DFT results

compound  symmetry  case  method  result  measured
hexagonal WCrRh6  P-6m2  -  DFT (r2SCAN)  energy above hull 9 meV/atom; cohesive energy 5.72 eV/atom; states at Fermi level 0.85 per eV per atom; unenhanced Sommerfeld coefficient 16.08 mJ/(mol K²); density 12.82 g/cm³; formation energy with spin-orbit coupling -0.204 eV/atom  -
orthorhombic MoP2  Cmc2_1  -  PBEsol+DMFT  electronic heat capacity coefficient γ 1.419 mJ/(mol K²)  -
orthorhombic HfCoSi  Pnma  [001]–[100] shear strain: +1.8%  PBEsol+DMFT  electronic heat capacity coefficient γ 5.913 mJ/(mol K²)  -
orthorhombic VH  Cccm  -  PBEsol+DMFT  electronic heat capacity coefficient γ 1.892 mJ/(mol K²)  -
tetragonal Zn5In2S8  I-4m2  -  DFT (r2SCAN)  isochoric heat capacity (50 K) 99 J/(mol K); isochoric heat capacity (100 K) 200 J/(mol K); isochoric heat capacity (200 K) 304 J/(mol K); isochoric heat capacity (298 K) 339 J/(mol K); isochoric heat capacity (600 K) 364 J/(mol K); isochoric heat capacity (1000 K) 370 J/(mol K)  -
trigonal BaBiSb  P3m1  -  r²SCAN+rVV10  energy above hull 89 meV/atom; cohesive energy 3.30 eV/atom; states at Fermi level 0.18 per eV per atom; unenhanced Sommerfeld coefficient 1.26 mJ/(mol K²); density 6.88 g/cm³; formation energy with spin-orbit coupling -0.781 eV/atom  -
La2IrTe  R3m  -  r²SCAN+rVV10  energy above hull 72 meV/atom; cohesive energy 5.88 eV/atom; states at Fermi level 0.80 per eV per atom; unenhanced Sommerfeld coefficient 7.56 mJ/(mol K²); density 8.22 g/cm³; formation energy with spin-orbit coupling -1.209 eV/atom  -
tetragonal CaAg6Ga2  P4/mmm  -  DFT (r2SCAN)  energy above hull 33 meV/atom; cohesive energy 2.94 eV/atom; states at Fermi level 0.33 per eV per atom; unenhanced Sommerfeld coefficient 6.93 mJ/(mol K²); density 8.05 g/cm³  -
cubic Ba4Au  Pm-3m  -  DFT (r2SCAN)  energy above hull 13 meV/atom; cohesive energy 2.65 eV/atom; states at Fermi level 0.60 per eV per atom; unenhanced Sommerfeld coefficient 7.05 mJ/(mol K²); density 4.37 g/cm³; formation energy with spin-orbit coupling -0.333 eV/atom  -
tetragonal FeNiRh  I4mm  -  DFT (r2SCAN)  energy above hull 98 meV/atom; cohesive energy 4.99 eV/atom; states at Fermi level 1.00 per eV per atom; unenhanced Sommerfeld coefficient 7.11 mJ/(mol K²); density 9.65 g/cm³  -
Sc5Co2Ir  I4/mcm  -  DFT (r2SCAN)  energy above hull 66 meV/atom; cohesive energy 5.02 eV/atom; states at Fermi level 0.64 per eV per atom; unenhanced Sommerfeld coefficient 12.16 mJ/(mol K²); density 6.03 g/cm³; formation energy with spin-orbit coupling -0.430 eV/atom  -
monoclinic MoSi3C4  Cm  -  PBEsol+DMFT  electronic heat capacity coefficient γ 8.776 mJ/(mol K²)  -
cubic LaMgCuAu  F-43m  -  DFT (r2SCAN)  energy above hull 122 meV/atom; cohesive energy 3.66 eV/atom; states at Fermi level 0.89 per eV per atom; unenhanced Sommerfeld coefficient 8.36 mJ/(mol K²); density 8.07 g/cm³; formation energy with spin-orbit coupling -0.427 eV/atom  -
Y2CTe  P63/mmc  -  r²SCAN, harmonic  ratio of the lowest phonon gap's upper edge to its lower (1 if there is no gap) by r2SCAN 1.05; zero-point energy by r2SCAN 35.4 meV per atom; vibrational entropy at 298 K by r2SCAN 127.2 J/(mol K)  -
orthorhombic NaHF2  Pnnm  -  DFT (r2SCAN)  vibrational entropy (50 K) 6.8 J/(mol K); vibrational entropy (100 K) 25.2 J/(mol K); vibrational entropy (200 K) 60.0 J/(mol K); vibrational entropy (298 K) 85.2 J/(mol K); vibrational entropy (600 K) 138.0 J/(mol K); vibrational entropy (1000 K) 183.2 J/(mol K)  NaHF2 (R-3m): standard entropy 90.92 J/(mol K) (298.15 K, evaluated compilation)
orthorhombic Hf3BN5  Pbam  -  PET-MAD, harmonic, on a structure that the potential relaxed and DFT didn't  ratio of the lowest phonon gap's upper edge to its lower (1 if there is no gap) by a learned potential 1.2; zero-point energy by a learned potential 81.5 meV per atom; vibrational entropy at 298 K by a learned potential 158.4 J/(mol K)  -
YCuIn  P-62m  -  DFT (r2SCAN)  volume at 300 K 21.20 Å³/atom; density at 300 K 6.98 g/cm³; static bulk modulus 80 GPa; bulk modulus at 0 K 81 GPa; bulk modulus at 300 K 82 GPa; heat capacity at constant pressure at 300 K 75.0 J/(mol K)  -
monoclinic TaCoTe2  P2_1/c  at 6 GPa  PBEsol+DMFT  electronic heat capacity coefficient γ 7.080 mJ/(mol K²)  -
trigonal BaPtIrO6  P312  -  DFT (r2SCAN)  isochoric heat capacity (50 K) 37.8 J/(mol K); isochoric heat capacity (100 K) 76.5 J/(mol K); isochoric heat capacity (200 K) 135.0 J/(mol K); isochoric heat capacity (298 K) 170.1 J/(mol K); isochoric heat capacity (600 K) 207.9 J/(mol K); isochoric heat capacity (1000 K) 217.8 J/(mol K)  -
monoclinic HfTa2Te6  C2/m  -  r²SCAN+rVV10, harmonic  ratio of the lowest phonon gap's upper edge to its lower (1 if there is no gap) by r2SCAN 1.11; zero-point energy by r2SCAN 21.0 meV per atom; vibrational entropy at 298 K by r2SCAN 393.3 J/(mol K)  -
orthorhombic Pd14PtSe  Amm2  -  DFT (r2SCAN)  energy above hull 78 meV/atom; cohesive energy 4.08 eV/atom; states at Fermi level 1.32 per eV per atom; unenhanced Sommerfeld coefficient 49.8 mJ/(mol K²); density 12.05 g/cm³; formation energy with spin-orbit coupling 0.015 eV/atom  -
tetragonal Pt9Zn2Sn  P4/mmm  -  DFT (r2SCAN)  energy above hull 6 meV/atom; cohesive energy 5.15 eV/atom; states at Fermi level 0.73 per eV per atom; unenhanced Sommerfeld coefficient 20.8 mJ/(mol K²); density 18.15 g/cm³; formation energy with spin-orbit coupling -0.340 eV/atom  -
hexagonal Gd3Mn2C6  P6_3/m  -  DFT (r2SCAN)  energy above hull 9 meV/atom; cohesive energy 6.16 eV/atom; states at Fermi level 0.22 per eV per atom; unenhanced Sommerfeld coefficient 5.7 mJ/(mol K²); density 7.47 g/cm³  -
Ti5NbBi2  I4/mmm  -  DFT (r2SCAN)  energy above hull 39 meV/atom; cohesive energy 4.45 eV/atom; states at Fermi level 0.88 per eV per atom; unenhanced Sommerfeld coefficient 16.64 mJ/(mol K²); density 8.23 g/cm³; formation energy with spin-orbit coupling -0.122 eV/atom  -